Calculated properties

compound  space group  system  expt.  method  result
InSb2S4Cl  No. 12  using the r2SCAN-rVV10 relaxed structure  band gap = 1.8 eV (UV-vis diffuse reflectance)  r2SCANh  calculated Eg 2.25 eV
SiP2O7  P21/c  electrons  -  r2SCAN+SOC  maximum power factor per unit relaxation time (PF/τ) at 300 K 3.0 ×10¹⁰ W/(m K² s); maximum power factor per unit relaxation time (PF/τ) at 600 K 8.2 ×10¹⁰ W/(m K² s); maximum power factor per unit relaxation time (PF/τ) at 900 K 15 ×10¹⁰ W/(m K² s)
KLiTiI6  No. 149  -  -  r2SCAN+rVV10  asymmetry parameter of the electric field gradient at Ti 0.00; absolute value of the nuclear quadrupole coupling constant of titanium 1.37 MHz; highest NQR transition frequency for Ti 0.293 MHz; principal EFG component Vzz at the I site 31.0 ×10²¹ V/m²; asymmetry parameter of the electric field gradient at I 0.02; absolute value of the nuclear quadrupole coupling constant of iodine 515 MHz
In2GeS4  Pnma  As on Ge's site, in the growth that favours it most  -  r2SCAN with HSE06 band edges  defect formation energy E^f for a mid-gap Fermi level 0.86 eV
BaCu5GaP2  P4/mmm  -  -  r²SCAN  Ga 4p electron count per atom (filled states) 2.8; Ga 4p-band center vs. EF (occupied states) -3.97 eV; P 3p electron count per atom (filled states) 4.4; P 3p-band center vs. EF (occupied states) -3.62 eV
phe-beryllium phosphorus nitride  -  -  -  r²SCAN  r2SCAN-BTE phonon thermal conductivity at 300 K, maximised over all directions 124.59 W m⁻¹ K⁻¹; relative increase in r²SCAN κ_lat at T = 300 K on removing phonon-isotope scattering 0.13 %
ScRuNiAl  No. 216  -  -  PET-OMat-S (machine-learned potential)  lowest zone-center optical phonon frequency (negative if imaginary) 184.9 cm⁻¹
tetragonal Cu2CdSiTe4 (001) on an orthorhombic Sr3P4 (100) substrate  -  -  -  r2SCAN+rVV10 with HSE06 band edges  hole barrier from the film into the substrate 0.53 eV; electron barrier from the substrate into the film 0.16 eV